* monoclinic Ca₄MnFe₃O₁₀ [P2₁/c, No. 14]: r2SCAN meta-GGA site-averaged Mn spin moment (incl. induced contributions) 3.72 μB
* monoclinic CeCm₃(PO₄)₄ [Cm, No. 8]: r²SCAN+U Bader volume averaged over Ce sites 16.8 Å^3, average Bader volume of Cm 16.4 Å^3, Bader volume averaged over P sites 2.8 Å^3, Bader volume averaged over O sites 14.8 Å^3
* tetragonal BaCuSeF [P4/nmm, No. 129], on the r2SCAN structure: HSE06 hybrid DFT calculated VBM–CBM gap 2.55 eV; vs observed: optical gap 3.0 eV (at about 300 K)
* monoclinic AuCr₃O₈ [C2/m, No. 12]: r²SCAN+U formation enthalpy -1.55 eV per atom
* triclinic Mg₅In₆ [P1̄, No. 2]: r2SCAN meta-GGA elastic stiffness C11 63.5 GPa, elastic stiffness C12 31.3 GPa, elastic stiffness C13 36.6 GPa, elastic stiffness C22 73.2 GPa, elastic stiffness C23 31.3 GPa, elastic stiffness C33 65.8 GPa
* BaPd2P2 [P4/mmm]: r2SCAN meta-GGA rms displacement of Ba along c at 298 K 0.106 Å, rms thermal displacement of Ba atoms normal to the c axis at 298 K 0.102 Å, rms displacement of Pd along c at 298 K 0.127 Å, rms thermal displacement of Pd atoms normal to the c axis at 298 K 0.097 Å, rms displacement of P along c at 298 K 0.095 Å, rms thermal displacement of P atoms normal to the c axis at 298 K 0.092 Å
* orthorhombic PtF₄ [Fdd2, No. 43], O dopant on a F site (O_F), site 16b at 0.12 0.09 0.26: r²SCAN with HSE06 band edges zero-phonon line for hole capture in charge state -1 2.71 eV, reorganization energy for hole capture by the q = -1 defect 0.21 eV, mean phonon energy E_ph for capture of a hole by the -1 charge state 62 meV, lower-bound Huang-Rhys factor for capture of a hole by the defect with charge -1 3.3, classical barrier for nonradiative hole capture in charge state -1 7.59 eV, E_em (radiative h⁺ capture, initial charge -1) 2.51 eV
* tetragonal Ta₄CuTe₄Se₄ [I4̄m2, No. 119], neutral native Cu interstitial (Cuᵢ), 26-atom cell: DFT (PBEsol) mean density of states in a window of roughly ±0.4 eV centred on E_F 0.503 states/eV per atom
* β-BeO, N dopant on an O site (N_O), in the growth that favours it most: r²SCAN with HSE06 band edges charge-state 0 formation energy (E_F at the VB maximum) 2.42 eV, charge-state -1 formation energy (E_F at the VB maximum) 5.48 eV
* orthorhombic Y₂Zn₅Ga [Cmcm, No. 63]: r2SCAN meta-GGA d_NN(Zn–Ga) 2.45 Å, shortest Zn–Zn bond length 2.50 Å, d_NN(Y–Zn) 3.04 Å
* cubic MgO [Fm3̄m, No. 225], +2.25% uniaxial strain along [111], other dimensions held: rigid-ion Morse (force field) elastic strain energy 4.550 meV per atom, σ_uniaxial (tensile > 0) 6.731 GPa
* orthorhombic La₂Pt₆AlSi [Pmmn, No. 59]: r2SCAN meta-GGA L* 77, CIE a* 1, CIE 1976 b* coordinate 4, chroma (C*_ab) 4
* monoclinic Na₃LiAg₄F₈ [C2/m, No. 12]: r2SCAN meta-GGA Bader volume averaged over Na sites 7.4 Å^3, Bader volume averaged over Li sites 3.3 Å^3, Bader volume averaged over Ag sites 17.4 Å^3, Bader volume averaged over F sites 13.6 Å^3
* CoPO3F·3H2O [P-1], (11-1) surface, ending in 2 H over half a plane of O, half a plane of O and PO2FH2: r²SCAN+U+rVV10 mean in-plane tensile surface stress 0.4 N/m
* CsCoTiSe3 [P21/m]: r²SCAN+rVV10 shifted to the HSE06 gap calculated absorption onset relative to the band gap 0.12 eV, absorption threshold for vertical transitions at α = 10 μm⁻¹ 1.25 eV, α at 589 nm (direct transitions only) 27 per μm, ideal solar cell efficiency η (thickness L = 0.5 μm, direct absorption) 25.7 %
* orthorhombic Ni₂IrSi [Fmmm, No. 69]: r2SCAN meta-GGA Ir magnetic moment 0.17 μB